Calculated properties

Calculations on CuOsBr6 (C2/m) with r2SCAN+U+rVV10 yield a field gradient Vzz (Cu) of -8.23 ×10²¹ V/m², a field gradient's asymmetry (Cu) of 0.13, a quadrupole coupling size (Cu) of 43.8 MHz and a highest NQR line (Cu) of 21.9 MHz. With r2SCAN, we obtain for the (001) surface of BaCu2P4 (Fddd) (ending in half a plane of Ba over 2 P) a work function of 3.07 eV. Calculations on Ni4MnPtFe2 (P4/mmm) with PBEsol (remark: doubtful) yield a magnetocrystalline anisotropy (positive for an easy axis) of -0.397 meV/atom and a magnetocrystalline anisotropy per volume (positive for an easy axis) of -5.538 MJ/m³. Calculations on Ge–Sb–Se glass (33 at.% Ge, 20 at.% Sb and 47 at.% Se) with r2SCAN with HSE06's shift (remark: a learned potential made the glass; this method failed a lab check: Tauc gap, between like materials) yield a calculated Tauc gap of 0.797 eV. Calculations on SrGeIrO6 (P312) with r2SCAN (remark: the magnetic order is undecided) yield a net moment of 0.00 μB per atom. Calculations on double perovskite SmBa2SbO6 with r2SCAN yield a volume of 15.6 Å³ per atom. Experimentally, it has a volume of 15.37 Å³/atom (diffraction). With EV93, we obtain for AlBN2 (P3m1) ((0001)-plane biaxial strain: +0.5%) a calculated band gap of 4.72 eV. With r2SCAN, we obtain for Au4Ag2CaGe (R-3m) a volume of 18.9 Å³ per atom. Calculations on RbSeS4 (P-1) with HSE06 yield a calculated least direct gap of 1.81 eV. With r2SCAN, we obtain for NiPtSi (P4/nmm) a density of states within about 0.4 eV of the Fermi level of 0.157 states/eV per atom. With r2SCAN+rVV10, we obtain for Ba5PdI4 (C2/m) a states at Fermi level with spin-orbit coupling of 0.37 per eV per atom. With r2SCAN+rVV10, we obtain for Y3BBi (Cmmm) a volume of 25.7 Å³ per atom. With r2SCAN+rVV10, we obtain for a self-trapped electron in Ba2OTe (P4/nmm) (remark: no self-trapped carrier was found) a trapping energy of 0.00 eV. With HSE06, we obtain for the (010) surface plane of CdTe (Pbca) (18.4 Å thick film) a surface ionization energy of 5.84 eV. In the lab, CdTe (F-43m) shows a surface ionisation energy of 5.78 eV. With r2SCAN, we obtain for NaCoTiSe3 (P21/m) a quadrupole coupling size (Co) of 25.6 MHz, a highest NQR line (Co) of 5.19 MHz, a field gradient Vzz (Ti) of -1.72 ×10²¹ V/m², a field gradient's asymmetry (Ti) of 0.04, a quadrupole coupling size (Ti) of 10.3 MHz and a highest NQR line (Ti) of 2.20 MHz. With r2SCAN+rVV10 with HSE06 band edges, we obtain for C on As's site in CuAu-I ordered InGaAs2 (P-4m2) a transition level above valence band (0/-1) of 0.02 eV and a transition level below conduction band (0/-1) of 0.68 eV.